Task: estimate the r²SCAN result for Ni4SnAs3 (Imm2).
Answer: volume 14.7 Å³ per atom

Task: estimate the PBEsol result for Pr3Ga5O12 (Ia-3d).
Answer: volume 12.4 Å³ per atom

Task: estimate the PBEsol result for CsCl-type AlIr (at p = 2 GPa).
Answer: volume 13.3 Å³ per atom

Experiment gives CdTe (F-43m) at ambient pressure a volume of 34.01 Å³/atom (diffraction).
Task: estimate the PET-MAD-S 1.6 (machine-learned potential) result for CdTe (at p = 2 GPa).
Answer: volume 33.6 Å³ per atom

Q: What does r²SCAN give for AlC6CuK2 (Imma, orthorhombic)?
A: The volume is 18.4 Å³ per atom.

Experimentally, NbGa3 (I4/mmm) has a volume of 15.65 Å³/atom (293 K, diffraction).
Task: estimate the PET-OMat-S (machine-learned potential) result for NbGa3 (I4/mmm).
Answer: volume 16.1 Å³ per atom

Q: What does PBEsol give for GeMg2 (I4/mcm, tetragonal)?
A: The volume is 20.5 Å³ per atom.

Task: estimate the r²SCAN result for CdF5Rb3 (P4/mmm, tetragonal).
Answer: volume 20.6 Å³ per atom